Calculated properties

| Formula | Space group | System | Functional | Result | lab value |
|---|---|---|---|---|---|
| BaGaSn | P-6m2 | - | r2SCAN, harmonic, at constant volume | harmonic heat capacity C_V at 298 K (r2SCAN) 72.9 J/(mol K) | - |
| CsCl-type ScCd | - | - | PBEsol, quasi-harmonic to first order, at constant pressure | constant-pressure heat capacity at 300 K calculated with PBEsol 50.4 J/(mol K) | - |
| Ag2GaTe2I | I-4m2, #119 | element: Ag | a learned potential, harmonic, at constant volume, on a structure that the potential relaxed and DFT didn't | constant-volume heat capacity C_V at 298 K (MLIP, harmonic approximation) 145.8 J/(mol K) | - |
| CsCl-type TiRu | - | at 9 GPa | PET-OMAD-S (machine-learned potential) | average linear thermal expansion coefficient at 300 K 6.791 ×10⁻⁶ K⁻¹; Grüneisen γ(300 K) 1.811; heat capacity at 300 K under constant pressure 45.46 J/(mol K); S at 298.15 K 50.40 J/(mol K) | - |
| BeCN2 | I-4m2, #119 | - | r2SCAN+rVV10, harmonic | edge wavenumber ratio ν_high/ν_low for the first gap in the r2SCAN lattice vibration spectrum (1 in the absence of a gap) 1.09; r2SCAN zero-point vibrational energy 131.4 meV atom⁻¹; r²SCAN-calculated S_vib at 298 K 39.2 J/(mol K); harmonic heat capacity C_V at 298 K (r2SCAN) 53.2 J/(mol K) | - |
| Co4Be3P (cobalt beryllium phosphide) | P4/mmm, #123 | - | PBEsol, harmonic | PBEsol first phonon gap edge ratio (upper/lower, 1 if gapless) 1.14; phonon zero-point energy (ZPE) with the PBEsol functional 65.3 meV atom⁻¹; vibrational entropy at 298 K (PBEsol) 136.0 J/(mol K) | - |
| D022 VAl3 | - | - | PET-OMAD-S (machine-learned potential) | S at 298.15 K 85.16 J/(mol K) | - |
| Ba2ScGaO5 (barium scandium gallium oxide) | Imma, #74 | - | a learned potential, harmonic, at constant volume, on a structure that the potential relaxed and DFT didn't | constant-volume heat capacity C_V at 298 K (MLIP, harmonic approximation) 183.6 J/(mol K) | - |
| delafossite CuGaO2 | R-3m | at 10 GPa | PET-OMAD-S (machine-learned potential) | lowest zone-center optical phonon frequency (negative if imaginary) 115.0 cm-1; average linear thermal expansion coefficient at 300 K 5.082 ×10⁻⁶ K⁻¹; basal-plane linear expansion coefficient α_⊥ at 300 K 8.036 ×10⁻⁶ K⁻¹; linear thermal expansion coefficient parallel to the c axis at 300 K -0.827 ×10⁻⁶ K⁻¹; Grüneisen γ(300 K) 0.977; heat capacity at 300 K under constant pressure 75.76 J/(mol K) | - |
| hcp Mg | P6_3/mmc, #194 | - | PBEsol | lowest zone-center optical phonon frequency (negative if imaginary) 126.4 cm-1; average linear thermal expansion coefficient at 300 K 23.32 ×10⁻⁶ K⁻¹; basal-plane linear expansion coefficient α_⊥ at 300 K 20.69 ×10⁻⁶ K⁻¹; Grüneisen γ(300 K) 1.516; heat capacity at 300 K under constant pressure 24.51 J/(mol K); S at 298.15 K 31.52 J/(mol K) | linear thermal expansion coefficient = 26 10⁻⁶/K (293 to 373 K), linear thermal expansion coefficient = 26.1 10⁻⁶/K (hcp, single crystal, in the basal plane, 293 to 373 K, direct dilatometry), Grüneisen parameter = 1.42, heat capacity = 25 J/(mol K) (hcp), standard entropy = 32.51 J/(mol K) (298 K) |
| B1 KF | - | - | PET-OMAD-S (machine-learned potential) | average linear thermal expansion coefficient at 300 K 38.21 ×10⁻⁶ K⁻¹; Grüneisen γ(300 K) 1.715; heat capacity at 300 K under constant pressure 50.18 J/(mol K); S at 298.15 K 68.26 J/(mol K) | linear thermal expansion coefficient = 31.2 10⁻⁶/K (rocksalt, 293 K), Grüneisen parameter = 1.48 (expansion), heat capacity = 49.04 J/(mol K) (298 K), standard entropy = 66.55 J/(mol K) (298 K) |
| BaMg2P2 (barium magnesium phosphide) | I4/mmm, #139 | element: Ba | r2SCAN, harmonic | edge wavenumber ratio ν_high/ν_low for the first gap in the r2SCAN lattice vibration spectrum (1 in the absence of a gap) 1; r2SCAN zero-point vibrational energy 39.0 meV atom⁻¹; r²SCAN-calculated S_vib at 298 K 152.5 J/(mol K); average vibrational frequency of Ba (r2SCAN) 62 cm-1; ⟨F⟩_Ba (r²SCAN) 36 N/m; r2SCAN rms vibrational amplitude of Ba per Cartesian direction at 0 K 0.0475 Å | - |
| rock-salt PbSe | Fm-3m, #225 | - | PBEsol | average linear thermal expansion coefficient at 300 K 18.19 ×10⁻⁶ K⁻¹; Grüneisen γ(300 K) 2.051; heat capacity at 300 K under constant pressure 50.76 J/(mol K); S at 298.15 K 100.42 J/(mol K) | linear thermal expansion coefficient = 19.4 10⁻⁶/K (298 K), Grüneisen parameter = 2 (powder, 298 K, thermodynamic), heat capacity = 50.3 J/(mol K) (NaCl type, 300 K), standard entropy = 102.5 J/(mol K) (298 K) |
| rock-salt SnTe | - | - | PBEsol | average linear thermal expansion coefficient at 300 K 18.33 ×10⁻⁶ K⁻¹; Grüneisen γ(300 K) 1.999; heat capacity at 300 K under constant pressure 50.82 J/(mol K); S at 298.15 K 99.38 J/(mol K) | linear thermal expansion coefficient = 21 10⁻⁶/K (cubic, 270 K), heat capacity = 51.5 J/(mol K) (298.15 K), standard entropy = 103 J/(mol K) (cubic) |
| LaSn2Pb intermetallic | P4/mmm, #123 | - | PBEsol | average linear thermal expansion coefficient at 300 K 17.14 ×10⁻⁶ K⁻¹; Grüneisen γ(300 K) 2.048; heat capacity at 300 K under constant pressure 103.20 J/(mol K); S at 298.15 K 199.72 J/(mol K) | - |
| YP (yttrium phosphide) | Fm-3m, #225 | - | PET-OMAD-S (machine-learned potential) | average linear thermal expansion coefficient at 300 K 10.52 ×10⁻⁶ K⁻¹; Grüneisen γ(300 K) 1.689; heat capacity at 300 K under constant pressure 46.42 J/(mol K); S at 298.15 K 56.38 J/(mol K) | - |